## CRu3Th [Pm-3m, cubic]
r2SCAN results
electrons per atom (filled shells, C 2p): 3.1
band centre from the Fermi level (filled shells, C 2p): -5.57 eV

## Ba2Bi2O7 [Imma, orthorhombic], bismuth-site vacancy, Wyckoff 4d, x = 0.25, y = 0.25, z = 0.75
r2SCAN with HSE06 band edges results
remark: further charges may be stable
transition level above valence band (+3/+2): 1.33 eV
transition level below conduction band (+3/+2): 0.10 eV
transition level above valence band (+2/+1): 1.42 eV
transition level below conduction band (+2/+1): 0.01 eV

## tetragonal O3SnSr [I4/mcm, tetragonal]
M06-2X results
calculated band gap: 7.62 eV
experimental value: O3SnSr (Pnma): band gap = 4.16 eV

## monazite-type CeO4P
r2SCAN+U results
bulk over shear modulus: 2.15
longitudinal sound speed: 6.11 km/s
transverse sound speed: 3.27 km/s
mean sound speed: 3.66 km/s
Debye temperature: 468 K
minimum lattice thermal conductivity: 1.3 W/(m K)

## Hf2NZr [Cmmm, orthorhombic], +2.4% [010] uniaxial strain, lateral dimensions fixed
MACE-MPA-0 (machine-learned potential) results
lowest optical phonon at the zone centre (negative if imaginary): 73.90 cm⁻¹

## O7Ru2Tl2 pyrochlore
r2SCAN results
mean spins with what they induce (Ru): 1.89 μB

## IrMgO6Sr2 [I4/m, tetragonal]
r2SCAN results
electron density of states mass: 1.6 m_e
effective density of conduction states at 300 K: 5e+19 per cm³
distance to the next conduction band of its spin: 0.48 eV
hole mass: 2.6 m_e
hole density of states mass: 4.1 m_e
effective density of valence states at 300 K: 2.1e+20 per cm³

## tetragonal AlInP2(001) [zincblende (100)] covered by orthorhombic barium metasilicate (001)
r2SCAN+rVV10 with HSE06 band edges results
valence offset (film less substrate): -3.02 eV
conduction offset (film less substrate): 1.26 eV

## AgSc3Zn8 [R3m, rhombohedral]
r2SCAN results
electrons per atom (filled shells, Sc 3d): 2.2
band centre from the Fermi level (filled shells, Sc 3d): -1.65 eV
electrons per atom (filled shells, Ag 4d): 9.8
band centre from the Fermi level (filled shells, Ag 4d): -5.22 eV
electrons per atom (filled shells, Zn 3d): 10
band centre from the Fermi level (filled shells, Zn 3d): -7.68 eV

## Ca4LaS5 [I4/mmm, tetragonal]
r2SCAN results
field gradient Vzz (La): 3.71 ×10²¹ V/m²
field gradient's asymmetry (La): 0.00
quadrupole coupling size (La): 18.5 MHz
highest NQR line (La): 3.96 MHz

## LaCuSe2 [P21/c], Cu vacancy, in the growth that favours it most
r2SCAN with HSE06 band edges results
formation energy with Fermi level at valence band top (charge 0): 0.65 eV
formation energy with Fermi level at valence band top (charge -1): 0.67 eV

## olivine-type Al2BeO4 (121) surface
r2SCAN results
surface energy: 2.02 J/m2

## Cu2MoO4 [Fd-3m, cubic]
r2SCAN + SOC results
remark: The undoped crystal's own electrons and holes change the coefficient by 10 μV/K or more up to 10¹⁸ per cm³ at 600 K and up to 10²⁰ at 900 K, and the second set's often at heavier doping and lower temperature too. Those values, of which some even have their sign reversed, hang on the gap, and on giving electrons and holes the same relaxation time. r2SCAN usually makes a gap too narrow. HSE06 gives these bands a gap of 1.94 eV
undoped carriers of each sign (600 K): 9e+16 per cm³
undoped carriers of each sign (900 K): 5.2e+18 per cm³

## BaSb2O(BO3)2 [Cmcm], (001) surface
r2SCAN results
surface energy: 0.04 J/m2

## P2Ru3Ti [Pmc2_1, orthorhombic]
r2SCAN results
shear modulus: 92.3 GPa
Young's modulus: 246 GPa
Poisson ratio: 0.33
density: 8.54 g/cm³
hydrostatic bulk modulus: 240 GPa
universal anisotropy index: 0.84

## Na2PtSe2 [Cmc2_1, orthorhombic], nitrogen incorporated on the selenium sublattice, 4a (0, 0.05, 0.26)
r2SCAN with HSE06 band edges results
transition level above valence band (+1/0): 0.17 eV
transition level below conduction band (+1/0): 1.66 eV
transition level above valence band (0/-1): 1.46 eV
transition level below conduction band (0/-1): 0.37 eV

## Ba2OSe [Pmn2_1, orthorhombic]
r2SCAN+rVV10 with HSE06 band edges results
n type limit below conduction band: -0.58 eV

## DyNiSb [F-43m]
r2SCAN results
mean on site force constant (Dy): 152 N/m
mean on site force constant (Ni): 90 N/m
mean on site force constant (Sb): 146 N/m

## La2PTe [R-3m, rhombohedral]
r2SCAN+rVV10 results
resistivity times mean free path along worst axis: 35.4 ×10⁻¹⁶ Ω m²

## CuC2N3 [Cmcm], +2% biaxial strain in the (001) plane
optB88-vdW results
volume: 13.2 Å³/atom

## C14H11CsO4 [C2/c, monoclinic]
r2SCAN+rVV10 results
exfoliation energy: 12.9 meV/Å²
exfoliation energy: 10 meV/atom
layer ionisation energy: 5.64 eV
layer electron affinity: 1.64 eV
layer thickness between outermost nuclei: 13.91 Å

## S3Ti [Cmcm, orthorhombic], under biaxial strain of -1.5% in the (010) plane
LDA results
remark: without LO-TO splitting
top optical phonon: 537 cm-1
experimental value: unstrained S3Ti (P21/m): highest zone-centre phonon = 562 cm⁻¹ (298 K, Ag mode, Raman)

## Br4Cl2Cs2Se [I4/mmm, tetragonal], for T = 300 K
r2SCAN+rVV10 results
cubic forces at classical thermal displacements percent of harmonic: 22
four phonon percent of heat carrying phonons scattering: 21
tunnelling percent of conductivity: 14

## Li5AgO4 [Fddd]
r2SCAN results
hole self-trapping energy: 0.32 eV
depth of the self-trapped hole's level: 0.90 eV

## AlBaFO4Sr2 [I4/mcm, tetragonal]
r2SCAN results
static permittivity: 13.3

## AgCuPt2 [R-3m, rhombohedral]
r2SCAN results
states at the Fermi level: 0.38 per eV per atom

## cubic lanthanum tristannide (100) with a cubic titanium nitride (100) overlayer
r2SCAN+rVV10 results
work of separation: 1.20 J/m²
shortest distance across: 2.42 Å
contact potential: -0.465 eV

## Ca2GaIn3Ir2 [Cm, monoclinic]
r2SCAN results
interband ε2 (0.5 eV): 46
interband ε2 (0.75 eV): 30
interband ε2 (1 eV): 27
interband ε2 (1.25 eV): 22
interband ε2 (1.5 eV): 17
interband ε2 (2 eV): 15

## Ga3Ru4Sc [Pmmm, orthorhombic]
r2SCAN results
interband ε2 (3 eV): 15
interband ε2 (5 eV): 9.9

## Al2MgO4 spinel
r2SCAN results
shear modulus: 107 GPa
Young's modulus: 272 GPa
Poisson ratio: 0.27
density: 3.58 g/cm³
hydrostatic bulk modulus: 201 GPa
universal anisotropy index: 1.1
experimental value: shear modulus = 107.8 GPa (293 K, resonant sphere technique), Young's modulus = 260 GPa (ceramic), Poisson's ratio = 0.26 (spinel, polycrystal), density = 3.6 g/cm³ (spinel, 296 K), bulk modulus = 197.9 GPa (spinel, 298 K, adiabatic)

## 9R perovskite BaO3Si, holes
r2SCAN + SOC results
highest power factor over relaxation time (300 K): 5.1 ×10¹⁰ W/(m K² s)
highest power factor over relaxation time (600 K): 11 ×10¹⁰ W/(m K² s)
highest power factor over relaxation time (900 K): 16 ×10¹⁰ W/(m K² s)

## Sc2Zn3 [Cmcm, orthorhombic]
r2SCAN results
density: 5.30 g/cm³
energy above competing phases: 34 meV/atom
cohesive energy: 2.87 eV/atom
states at Fermi level: 0.57 per eV per atom